In experiments on Cu2GeS3 (Cc), the band gap is 1.65 eV (powder, 295 K, quantum-efficiency edge). In experiments on Cu2GeS3 (low-temperature), the density is 4.46 g/cm³. According to DFT-HSE06, Cu₂GeS₃ (copper germanium sulfide) [Imm2] (spin-restricted) has a calculated minimum vertical gap between the valence and conduction bands of 0.75 eV and a ρ of 4.40 g/cm3.

According to r²SCAN+U, elpasolite-type K₂LiFeF₆ has a calculated minimum vertical gap between the valence and conduction bands of 3.93 eV.

At the DFT-r2SCAN level, NiFeBO4 [Pnma] shows a calculated minimum vertical gap between the valence and conduction bands of 1.19 eV.

At the DFT-PBE level, NaFe₂F₅ [P2₁/m] shows a calculated minimum vertical gap between the valence and conduction bands of 0.66 eV.

At the DFT-r2SCAN level, Li2CaTiO4 [I-42m] shows a calculated minimum vertical gap between the valence and conduction bands of 4.96 eV.

According to DFT-HSE06, RbNaBe₂F₆ [P1] has a calculated minimum vertical gap between the valence and conduction bands of 9.55 eV.

According to DFT-HSE06, CsRbO [P21/m] has a calculated minimum vertical gap between the valence and conduction bands of 2.77 eV.

At the DFT-HSE06 level, Tl2(C3H6)(B12H12) [P1] shows a calculated minimum vertical gap between the valence and conduction bands of 5.73 eV.